Calculated properties

(101̄0) NiYP surface (P6₃/mmc), terminated by half a layer of Y, with NiP beneath / DFT (r2SCAN) / workfunction: 2.88 eV
Pt₃Ba₂O₈ (R3̄m) / DFT (r2SCAN) / specific heat at constant volume at 298 K: 0.252 J/(g K)
V₂CaO₄ (P2₁/c) / r2SCAN+U / calculated band gap: 1.22 eV; vs measured: V2CaO4 (calcium ferrite type, Pnma): optical gap 0.07 eV (polycrystal, optical conductivity)
SnFeNbLi (F4̄3m) / RPA@r2SCAN / E_f: -0.28 eV/atom
beta-SrCN2 (R-3m) / revPBE+D3 / cell volume per atom: 17.6 Å^3/atom; vs measured: volume 17.12 Å³/atom (293 K, diffraction)
Li2CeCoO4 (I-42m) / hybrid DFT (HSE06) / largest sphere-integrated Co moment magnitude: 2.50 Bohr magnetons
Ca₂RbBO₃Br₂ (R32) / DFT (r2SCAN) / ρ: 2.403 g/cm^3 / average nearest-neighbor distance: 2.118 angstrom / cell length a: 5.236 angstrom / cell parameter along the c axis: 33.55 angstrom / average distance from the Ca site to its 3 nearest neighbors: 2.220 angstrom
InAuHf (I4/mmm) / hybrid DFT (HSE06) / calculated band gap: 0.00 eV
TlCa2PuBr8 (P2/m) / r2SCAN+U / site-projected magnetic moment of Pu: 4.81 Bohr magnetons
CaAlO₄B (Ccc2), calculated at 600 K / DFT (r2SCAN) / lattice contribution to the thermal conductivity parallel to a: 2.1 W m-1 K-1 / LTC along the b-axis: 1.6 W m-1 K-1 / c-axis lattice thermal conductivity: 2.8 W m-1 K-1
VTaHf₂S₄Se₄ (C2/m) / MS0 / magnetization M: 0.17 μ_B/atom
Cd2Zn3S3Se2 (R3m) / Stillinger-Weber (force field) / cell volume per atom: 22.7 Å^3/atom
TlHgAsS3 (Cmce), (111) surface, ending in S over TlS, from the bulk band edges / hybrid DFT (HSE06) / VBM depth below vacuum: 5.77 eV
Ag4HfTe4 (I-42m) / r2SCAN+rVV10 and r2SCAN (remark: signs depend on the cell's orientation) / piezoelectric constant e14: -0.17 C/m² / piezoelectric constant e36: -0.05 C/m²
(112̄0) ordered Mg₀.₄Cd₀.₆Se₀.₆Te₀.₄ surface (R3m), 4.4 Å thin film / TM / calculated lowest direct band-gap energy E_dir: 2.469 eV
AlW₅V₆ (Cmmm) / DFT (r2SCAN) / ε2 at 0.5 eV excluding the intraband (Drude) term: 94 / ε2 at 0.75 eV excluding the intraband (Drude) term: 69 / ε2 at 1 eV excluding the intraband (Drude) term: 77 / ε2 at 1.25 eV excluding the intraband (Drude) term: 57 / ε2 at 1.5 eV excluding the intraband (Drude) term: 34 / ε2 at 2 eV excluding the intraband (Drude) term: 26
Sr₅BaTe₆ (C2/m), calculated at 300 K / r2SCAN+rVV10 / lattice contribution to the thermal conductivity parallel to a: 6.8 W m-1 K-1 / LTC along the b-axis: 6.2 W m-1 K-1 / c-axis lattice thermal conductivity: 6.9 W m-1 K-1
ZnSrC₂O₆ (R3̄) / DFT (r2SCAN) / mh* (harmonic average over directions): 2.687 m0
BaSm2Ti4O12 (Pm) / r2SCAN0 / cell length a: 12.112 angstrom / b-axis lattice constant: 7.576 angstrom / cell parameter along the c axis: 22.334 angstrom / unit cell parameter beta: 90.39 deg
Pt₂PdLa (R3̄m) / DFT (r2SCAN) / E_f: -0.97 eV/atom
(221̄) Os₂ThP₂ surface (C2/c) / DFT (r2SCAN) / surface formation energy: 1.31 J/m^2
AuNiAs₂ (P3̄m1) / DFT (r2SCAN) / partial DOS of Ni 3d states at EF per eV and Ni atom: 0.41 / partial DOS of Au 5d states at EF per eV and Au atom: 0.14 / partial DOS of As 4s states at EF per eV and As atom: 0.057 / partial DOS of As 4p states at EF per eV and As atom: 0.35
MgGdKS₃ (P2₁/m) / r2SCAN+rVV10 / electron effective mass m*: 2.40 m0
ScCo2In (Pmma) / r2SCAN + SOC / magnetocrystalline anisotropy K: 0.59 MJ/m³ / MCA energy: 0.12 meV per magnetic atom